Calculated properties

rock-salt RbF [Fm-3m, #225], 1 GPa | PBEsol (remark: without LO-TO splitting) | highest-frequency Γ mode without LO–TO splitting 161 cm-1; vs experimental value: RbF (Fm-3m) at ambient pressure: highest zone-centre phonon 156 cm⁻¹ (far-infrared reflection)
monoclinic CaTiSiO5 [C2/c, #15] | r2SCAN | theoretical V(dE_g/dV) -3.10 eV | dE_g/dP 23.6 meV per GPa | theoretical derivative of the smallest direct bandgap with respect to ln V -2.25 eV
tetragonal BaMgSn [P4/nmm, #129] | r²SCAN+rVV10 | spectral width of the hyperbolic region 0.00 eV | CIELAB chroma 5 | L* colour parameter 76 | redness (a*) 0.00 | CIELAB yellow-blue coordinate b* 5 | flat-surface absorptance averaged over the solar spectrum 55 %
Si17N21 [C2/m] | r2SCAN | mean atomic volume 11.0 A^3/atom
L11 PtCu [R-3m, #166] | SevenNet-0 (machine-learned potential) | minimum optical phonon frequency ω_min at the Γ point (imaginary modes negative) 104.6 cm-1
rhombohedral SrAl2O(BO3)2 [R-3c, #167] | r²SCAN+rVV10 (remark: without LO-TO splitting) | highest-frequency Γ mode without LO–TO splitting 1291 cm-1
monoclinic OsPdP6 [C2/m, #12] | r2SCAN | mean atomic volume 16.6 A^3/atom
Au [Fm-3m], +3% biaxial strain in the (110) plane, other dimensions held | r2SCAN (remark: doubtful) | elastic strain energy 27.51 meV/atom
cubic NbBrCl [F-43m, #216], (100) surface plane | HSE06, with the vacuum from r²SCAN+rVV10 | surface IP_HSE06 4.62 eV | electron affinity χ of the lowest-energy surface calculated with HSE06 2.19 eV
InBr [P-3m1] | r²SCAN+rVV10 | magnetic moment per atom 0.00 μ_B/atom
tetragonal CsTi2Bi2H [P4/mmm, #123] | PBEsol | maximum-to-minimum directional resistivity ratio 17.01 | intrinsic (phonon-limited) resistivity along the easy transport direction at 300 K 16.84 μΩ·cm | line resistivity at 8 nm linewidth and 300 K (square cross-section) 29.2 μΩ·cm | Drude transport lifetime τ_tr at T = 300 K 15.6 fs | PBEsol plasma energy 3.57 eV | ρ_ph(77 K) from Ziman's resistivity formula 4.14 μΩ·cm
hexagonal close-packed Sn | revPBE (remark: doubtful: it includes the strain energy of another functional's geometry) | ΔE with respect to the β-tin structure 19.10 meV/atom
orthorhombic SrSn2F6 [Cmcm, #63] | r²SCAN+rVV10 | magnetic moment per atom 0.00 μ_B/atom
Al4AsSb3 [Cm], +1.5% biaxial strain in the (010) plane | PBEsol | hole effective mass (harmonic mean over directions) 0.169 m0 | elastic strain energy 4.363 meV/atom | average in-plane stress (σ_xx + σ_yy)/2 (tensile > 0) 1.700 GPa
γ-Si3N4 [Fd-3m] | vdW-DF2 | theoretical E_g 3.38 eV; vs experimental value: band gap 5.05 eV
layered LiCoO2, (0001) biaxial strain, ε = +1.2% | PBEsol | minimum optical phonon frequency ω_min at the Γ point (imaginary modes negative) 235.3 cm-1 | average κ_L at 300 K 24.61 W m-1 K-1 | 300 K lattice thermal conductivity (LTC) transverse to the c axis 33.37 W m-1 K-1 | κ_L along the c axis at 300 K 7.090 W m-1 K-1 | isotopically pure lattice thermal conductivity κ_pure at 300 K, averaged over x, y and z 25.01 W m-1 K-1; vs experimental value: unstrained LiCoO2 (R-3m): thermal conductivity 4 W/(m K) (polycrystal, 280 K, steady-state)
tetragonal YNb7Zn2 [P4/mmm, #123] | r2SCAN | lowest principal value of ρ_e-ph at 300 K from the r2SCAN functional 54.38 μΩ·cm | resistivity anisotropy ρ_max/ρ_min (r2SCAN) 4.3 | phonon-limited resistivity at 77 K from the Ziman formula (r2SCAN) 13.85 μΩ·cm | r2SCAN phonon-limited TCR at 300 K 0.351 % per K | Drude momentum relaxation time at T = 300 K calculated with r²SCAN 2.9 fs | ħω_p (r²SCAN) 4.84 eV
inverse perovskite Ba3PbO | PBEsol | isochoric thermal pressure coefficient γ_V at 300 K calculated with PBEsol 1.98 MPa/K | adiabatic temperature rise per unit pressure at 300 K (PBEsol) 11.9 K/GPa
triclinic Li10Ni27Sn3O40 [P1, #1] | r²SCAN+U (remark: the magnetic order is undecided) | largest local moment 1.70 μ_B
tetragonal NaDyPb2 [P4/mmm, #123] | r2SCAN | mean atomic volume 28.4 A^3/atom
NdTeI [Pmmn] | PBE | density 4.66 g/cm^3
tetragonal TiV2Ru5Ge2 [P4/nmm, #129] | r2SCAN | theoretical E_g 0.00 eV
orthorhombic K2V2O5 [Fdd2, #43] | r2SCAN | magnetic moment per atom 0.22 μ_B/atom
LiPt2 [Fd-3m] | PBEsol | λ 0.395 | electronic mean free path at T = 300 K 8.357 nm
tetragonal RbBiTi2O6 [I4mm, #107] | r²SCAN+rVV10 | density 6.09 g/cm^3 | energy above the lowest-energy combination of other phases 31 meV/atom | cohesive energy per atom 5.71 eV atom⁻¹
monoclinic LaMnO3 [P2_1/c, #14] | r²SCAN+U | density 6.59 g/cm^3 | energy above the lowest-energy combination of other phases -36 meV/atom; vs experimental value: LaMnO3 (phase not stated): density 6600 kg/m³, or 6.6 g/cm³ (298 K, theoretical density from lattice constants)
rhombohedral LiBaCl3 [R-3c, #167] | r2SCAN | ε_elec from r2SCAN 3.14
Ba2Y5Mg6 [I4/mmm] | r2SCAN | theoretical E_g 0.00 eV
ZnTe, doped with 10^17.9 cm⁻³ P, grown at 750 °C with anion share 0.55 | r²SCAN (remark: an upper limit) | log₁₀ of the charge carried by compensating defects in e per cm³ 12
rhombohedral Sb2Se2Te [R3m, #160], 2D sheet, 2-layer-thick film | LDA | energy of cleavage 0.39 J m⁻²
tetragonal Sr2MgMn2P2O2 [I4/mmm, #139], u: 6.5, double counting: following, kelvin: 600 | PBEsol+DMFT at 600 K with U = 6.5 eV, paramagnetic | DMFT spectral gap in the paramagnetic state 1.0 eV | largest screened local moment along one axis from paramagnetic DMFT 4.5 μ_B | maximum instantaneous local moment along a single axis (DMFT) 4.52 μ_B
U2O2Te [I4/mmm] | r²SCAN+rVV10 | density 10.50 g/cm^3 | energy above the lowest-energy combination of other phases -65 meV/atom | cohesive energy per atom 6.72 eV atom⁻¹